At the PBEsol+DMFT level, WCoNiSi3 (Pmm2) shows a coefficient of the T-linear term in the electronic heat capacity of 13.074 mJ/(mol K²).
At the r²SCAN level, La2Ni4AuSb3 (P-4m2) shows an E_hull of 8 meV/atom, a cohesive energy Ec of 4.46 eV/atom, a density of states at the Fermi energy of 0.46 per eV per atom, a bare electronic specific heat coefficient γ of 10.7 mJ/(mol K²), a density ρ of 9.03 g/cm3 and a formation energy per atom including spin-orbit coupling of -0.704 eV/atom.
According to r²SCAN, Au5Sn with 8 of 20 Au atoms replaced by Zn and 2 of 4 Sn atoms by In (remark: it fails the test of stability) has a volume change relative to the constituent elements of 1.22 %, an enthalpy of formation of -0.149 eV/atom and an energy relative to competing phases of 0.073 eV/atom.
According to PBEsol+DMFT, D1a WNi4 has a coefficient of the T-linear term in the electronic heat capacity of 13.720 mJ/(mol K²).
At the r²SCAN level, Mg3Zn2Sn (No. 123) shows an E_hull of 153 meV/atom, a cohesive energy Ec of 1.95 eV/atom, a density of states at the Fermi energy of 0.35 per eV per atom, a bare electronic specific heat coefficient γ of 4.98 mJ/(mol K²), a density ρ of 4.59 g/cm3 and a formation energy per atom including spin-orbit coupling of -0.059 eV/atom.
According to r²SCAN, BaAuIn2Ga (No. 44) has an E_hull of 54 meV/atom, a cohesive energy Ec of 3.19 eV/atom, a density of states at the Fermi energy of 0.40 per eV per atom, a bare electronic specific heat coefficient γ of 4.75 mJ/(mol K²), a density ρ of 7.99 g/cm3 and a formation energy per atom including spin-orbit coupling of -0.578 eV/atom.
At the r²SCAN level, hexagonal Mn2P shows an E_hull of 13 meV/atom, a cohesive energy Ec of 3.82 eV/atom, a density of states at the Fermi energy of 0.48 per eV per atom, a bare electronic specific heat coefficient γ of 3.39 mJ/(mol K²) and a density ρ of 6.26 g/cm3. Experimentally, Mn2P (P-62m) has a Sommerfeld coefficient of 23.7 mJ/(mol K²) (by adiabatic calorimetry) and a density of 6.333 g/cm³ (X-ray).
According to r²SCAN, V12InAl3 (Pmmm) has an E_hull of 92 meV/atom, a cohesive energy Ec of 4.45 eV/atom, a density of states at the Fermi energy of 0.86 per eV per atom, a bare electronic specific heat coefficient γ of 32.3 mJ/(mol K²) and a density ρ of 5.72 g/cm3.